First-principles data

formula; symmetry; system; experimental value; method; remark; result
RhPtInSb; No. 31; -; -; r²SCAN+rVV10; -; E_f -0.51 eV/atom
Mg2Al2Se5; No. 164; under 3 GPa; -; HSE06+D3; -; relative change in volume ΔV/V_0 -6.451 %
CaScAuZn; No. 99; -; -; r2SCAN; -; "shear modulus G 35.0 GPa; Young's modulus 88.8 GPa; ν 0.27; D_calc 6.78 g/cm^3; hydrostatic bulk modulus 63.5 GPa; universal anisotropy 0.30"
amorphous GeO2; -; O vacancy, mean over sites; -; HSE06; "this method failed its lab check; a learned potential made the glass; often metastable"; "(0/−1) charge transition level above the VBM 5.41 eV; (0/−1) charge transition level below the CBM -0.18 eV"
Sc2Zr; No. 12; -; -; r2SCAN; -; Fermi-level density of states 0.81 per eV per atom
rock salt europium(II) telluride; No. 225; -; -; HSEsol; in its own antiferromagnetic order; magnetic moment 0.00 μB/atom
lithium manganate; No. 12; -; -; r²SCAN+U; -; "absolute difference between majority- and minority-spin VBM energies 0.09 eV; opposite-spin conduction band edge above the CBM 0.18 eV"
PtPd3Ni4Si8; Pm; Al substituting for Ni (10-fold site), 1 in 8; -; PBEsol; -; substitution energy E_sub 2.14 eV
orthorhombic calcium ferrate(IV); -; -; -; r²SCAN+U; -; "magnetization 0.87 T; Fermi-level spin polarization 100 %"
Sn33.33O66.67 glass (at.%); -; Br substituting for O, site-to-site average; -; HSE06; "this method failed its lab check; a learned potential made the glass; only 3 of 6 sites gave a value; often metastable; the carrier often lies away from the defect"; "(+1/−1) charge transition level above the VBM 2.86 eV; (+1/−1) charge transition level below the CBM -0.57 eV"
Ba4Zr3TiO12; No. 123; -; -; r2SCAN; -; energy separation between the two highest valence bands 0.00 eV
MgTaPt6; No. 123; -; -; r2SCAN; -; Fermi-level density of states 0.48 per eV per atom
BaCaLa2Se4; No. 10; -; -; r²SCAN+rVV10; -; "mean Bader atomic volume of barium 26.4 Å³; mean Bader atomic volume of calcium 14.9 Å³; mean Bader atomic volume of lanthanum 23.9 Å³; mean Bader atomic volume of selenium 36.4 Å³"
CaHfRh4Si4; No. 123; -; -; r2SCAN; -; "N(E_F) including spin-orbit coupling 0.21 per eV per atom; cohesive energy with SOC 5.77 eV/atom"
bismuth tribromide; No. 12; -; -; HSE06; -; calculated energy gap 3.45 eV
CsAsSe2; No. 61; Br substituting for Se, Wyckoff position 8c at (0.14, 0.03, 0.42), growth conditions giving the defect its lowest formation energy; -; r²SCAN+rVV10 with HSE06 band edges; -; "E_form at the VBM (q = +1) 0.62 eV; E_form at the VBM (q = 0) 1.41 eV; E_form at the VBM (q = -1) 2.65 eV"
LaAgAl; Pnma; -; -; r2SCAN; -; E_f -0.40 eV/atom
NaAc2WO6; R-3; -; -; r²SCAN+U; -; "W–O nearest-neighbor distance 1.98 Å; Na–O nearest-neighbor distance 2.28 Å; Ac–O nearest-neighbor distance 2.48 Å"
VRu3; No. 221; -; -; PBEsol; doubtful: the k-mesh, or the interpolation on it, may be too coarse; softest optical mode frequency at q = 0 (negative if unstable) 143.0 cm-1
Ba2TiVS6; No. 164; -; -; r2SCAN; -; "Ba-site V_zz 3.86 ×10²¹ V/m²; Ba quadrupolar asymmetry parameter η_Q 0.01; magnitude of the Ba quadrupole coupling constant 22.0 MHz; Ba NQR frequency ν_NQR (highest line) 11.0 MHz; Ti-site V_zz -2.82 ×10²¹ V/m²; Ti quadrupolar asymmetry parameter η_Q 0.00"
(11-1) BaGa2Si2O8 surface; No. 15; GaSi termination above 2 O; -; r2SCAN; -; "occupied surface-state energy relative to the VBM 1.42 eV; direction-averaged surface stress (tensile positive) -0.1 N/m"
ZrRh8; No. 139; -; -; GFN1-xTB (tight binding); -; softest optical mode frequency at q = 0 (negative if unstable) 65.50 cm-1
BaAg2SnS2Se2; No. 5; -; -; TM; -; electron effective mass 0.28 m₀
ordered CdSe0.25Te0.75; No. 38; -; -; HSE06; -; E_f -0.62 eV/atom
dysprosium oxysulfide; No. 164; -; formation enthalpy = -1762 kJ/mol (powder, average of compiled experimental values); r²SCAN+rVV10; -; E_f -3.60 eV/atom
BaSr3Zr4O12; P-42m; +0.5% biaxial strain in the (001) plane; -; r2SCAN; -; volume per atom 14.3 Å³/atom
BaLu3; No. 123; -; -; BEEF-vdW; -; volume per atom 34.8 Å³/atom
Si6As8Se3; No. 157; -; -; r²SCAN+D4; -; E_f -0.10 eV/atom
HfO2; Pca21; -4.5% uniaxial strain along [001], other dimensions held; unstrained HfO2 (phase not stated): band gap = 5.8 eV (approximate value); PBEsol; -; calculated energy gap 4.42 eV
sodium chromium pyrophosphate; No. 14; -; -; r²SCAN+U; -; "E above hull 0.0 meV per atom; D_calc 3.28 g/cm^3"
MgSe1−xTex (x = 0.1875)/ZnSe1−xTex (x = 0.625) heterojunction on InP(001); -; -; -; HSE06+SOC; -; "barrier height for electrons going from MgSe0.8125Te0.1875 to ZnSe0.375Te0.625 -0.070 eV; barrier height for holes going from MgSe0.8125Te0.1875 to ZnSe0.375Te0.625 -0.942 eV; calculated band gap E_g of MgSe0.8125Te0.1875 2.869 eV; calculated band gap E_g of ZnSe0.375Te0.625 1.857 eV"
(HfO2)0.52(SiO2)0.48 glass; -; -; -; r2SCAN; a learned potential made the glass; total dielectric constant (electronic + ionic) 9.255